Compound	Symmetry	Theory	Mean atomic volume [Å³ per atom]	measured
Rb₂BaMo₂O₈	R3̄m, no. 166	r2SCAN	18.2	-
CaBr2·6H2O	P321	r2SCAN+D3	10.5	volume 11.04 Å³/atom (diffraction)
Ta₄Ni₂C	Fd3̄m, no. 227	r2SCAN	14.0	-
cubic CdS	F4̄3m, no. 216	MS2	25.3	volume 24.81 Å³/atom (diffraction)